{"formula": "rhombohedral NaHgF2", "sg": "R-3m", "xc": "r²SCAN", "mass per unit volume [g/cm3]": 6.883, "average nearest-neighbor distance [Å]": 2.246, "a-axis length [Å]": 3.223, "length of lattice vector c [Å]": 21.04, "mean distance d_avg of the 2 nearest atoms from the Hg site [Å]": 2.255}
{"formula": "CaF2-type PtGa2", "case": "(110) biaxial strain, ε_∥ = -3%, ε_⊥ = 0", "xc": "GGA-PBEsol", "electrical resistivity at 300 K [uOhm cm]": 11.4, "measured": "unstrained PtGa2 (Fm-3m): resistivity 19.05 μΩ cm (single crystal, 293 K, four-probe)"}
{"formula": "SiSn", "sg": "P-6m2", "xc": "GGA-PBE", "volume [A^3/atom]": 27.9}
{"formula": "hexagonal Ti2CGa", "sg": "P6_3/mmc", "case": "keeping the Ti2CSn lattice", "xc": "GGA-PBEsol", "electrical resistivity at 300 K [uOhm cm]": 16.4}